Within r2SCAN meta-GGA, CaGaN (P4/nmm) is found to have a lowest ω_opt(Γ) (< 0 if imaginary) of 83.05 1/cm, an α_V/3 (300 K) of 13.16 ×10⁻⁶ K⁻¹, a linear thermal expansivity normal to the c-axis at room temperature of 16.35 ×10⁻⁶ K⁻¹, a c-axis coefficient of thermal expansion (CTE) at room temperature of 6.777 ×10⁻⁶ K⁻¹, a mode-averaged Grüneisen parameter at room temperature of 1.468 and a constant-pressure heat capacity at room temperature of 65.19 J/(mol K).

Within r2SCAN meta-GGA, Ag2CaS2 (P-3m1) is found to have a lowest ω_opt(Γ) (< 0 if imaginary) of 78.56 1/cm, an α_V/3 (300 K) of 19.42 ×10⁻⁶ K⁻¹, a linear thermal expansivity normal to the c-axis at room temperature of 17.29 ×10⁻⁶ K⁻¹, a c-axis coefficient of thermal expansion (CTE) at room temperature of 23.67 ×10⁻⁶ K⁻¹, a mode-averaged Grüneisen parameter at room temperature of 2.026 and a constant-pressure heat capacity at room temperature of 122.60 J/(mol K).

Within DFT (PBEsol), B2CSe (I-42d) is found to have a lowest ω_opt(Γ) (< 0 if imaginary) of 239.1 1/cm, an α_V/3 (300 K) of 3.736 ×10⁻⁶ K⁻¹, a linear thermal expansivity normal to the c-axis at room temperature of 4.487 ×10⁻⁶ K⁻¹, a c-axis coefficient of thermal expansion (CTE) at room temperature of 2.236 ×10⁻⁶ K⁻¹, a mode-averaged Grüneisen parameter at room temperature of 0.920 and a constant-pressure heat capacity at room temperature of 57.12 J/(mol K).

Within DFT (PBEsol), WPt3 (P4/mmm) is found to have a lowest ω_opt(Γ) (< 0 if imaginary) of 78.30 1/cm, an α_V/3 (300 K) of 7.335 ×10⁻⁶ K⁻¹, a mode-averaged Grüneisen parameter at room temperature of 2.422, a constant-pressure heat capacity at room temperature of 99.80 J/(mol K) and a third-law entropy at 298.15 K of 152.52 J/(mol K).

GaAlPBi (P-4m2) was studied in r2SCAN meta-GGA, where its lowest ω_opt(Γ) (< 0 if imaginary) equals 44.68 1/cm, its α_V/3 (300 K) equals 6.066 ×10⁻⁶ K⁻¹, its mode-averaged Grüneisen parameter at room temperature equals 0.757, its constant-pressure heat capacity at room temperature equals 91.00 J/(mol K) and its third-law entropy at 298.15 K equals 128.68 J/(mol K).

MgZr3N (Pm-3m) was studied in PET-OMAD-S (machine-learned potential), where its lowest ω_opt(Γ) (< 0 if imaginary) equals 175.7 1/cm, its α_V/3 (300 K) equals 7.126 ×10⁻⁶ K⁻¹, its mode-averaged Grüneisen parameter at room temperature equals 1.304, its constant-pressure heat capacity at room temperature equals 110.40 J/(mol K) and its third-law entropy at 298.15 K equals 139.45 J/(mol K).

LaZrB4 (P6/mmm) was studied in r2SCAN meta-GGA, where its lowest ω_opt(Γ) (< 0 if imaginary) equals 145.1 1/cm, its α_V/3 (300 K) equals 5.679 ×10⁻⁶ K⁻¹, its linear thermal expansivity normal to the c-axis at room temperature equals 5.208 ×10⁻⁶ K⁻¹, its c-axis coefficient of thermal expansion (CTE) at room temperature equals 6.622 ×10⁻⁶ K⁻¹, its mode-averaged Grüneisen parameter at room temperature equals 1.234 and its constant-pressure heat capacity at room temperature equals 105.96 J/(mol K).

Within DFT (PBEsol), Mg2AsN3 (Cmc21) is found to have a lowest ω_opt(Γ) (< 0 if imaginary) of 180.2 1/cm, an average high-frequency dielectric constant of 4.794, an α_V/3 (300 K) of 4.655 ×10⁻⁶ K⁻¹, a mode-averaged Grüneisen parameter at room temperature of 0.785, a constant-pressure heat capacity at room temperature of 105.06 J/(mol K) and a third-law entropy at 298.15 K of 87.72 J/(mol K).

magnesium tungstate (MgWO4) (Cmcm) was studied in r2SCAN meta-GGA, where its lowest ω_opt(Γ) (< 0 if imaginary) equals 91.23 1/cm, its α_V/3 (300 K) equals 10.53 ×10⁻⁶ K⁻¹, its mode-averaged Grüneisen parameter at room temperature equals 0.851, its constant-pressure heat capacity at room temperature equals 110.04 J/(mol K) and its third-law entropy at 298.15 K equals 114.18 J/(mol K). In experiments on MgWO4 (P2/c), the linear thermal expansion coefficient is 8.26 10⁻⁶/K (along b, 303 to 873 K, high-temperature powder XRD) and the heat capacity is 109.08 J/(mol K) (298.15 K, low-temperature calorimetry). In experiments on MgWO4 (monoclinic, P2/c), the standard entropy is 101 J/(mol K) (298 K).

Within PET-OMAD-S (machine-learned potential), SiO2 (Ama2) is found to have a lowest ω_opt(Γ) (< 0 if imaginary) of 32.19 1/cm, an α_V/3 (300 K) of 20.51 ×10⁻⁶ K⁻¹, a mode-averaged Grüneisen parameter at room temperature of 0.864, a constant-pressure heat capacity at room temperature of 46.44 J/(mol K) and a third-law entropy at 298.15 K of 48.03 J/(mol K). Experiment gives SiO2 (P3121) a heat capacity of 44.4 J/(mol K) (298.15 K, evaluated compilation). Experiment gives SiO2 (amorphous, fused silica) a linear thermal expansion coefficient of 0.55 10⁻⁶/K (mean). Experiment gives SiO2 (phase not stated) a standard entropy of 41.84 J/(mol K) (298 K). Experiment gives SiO2 (α-quartz, P3121) a Grüneisen parameter of 0.667 (293 K, from measured expansion, bulk modulus and heat capacity).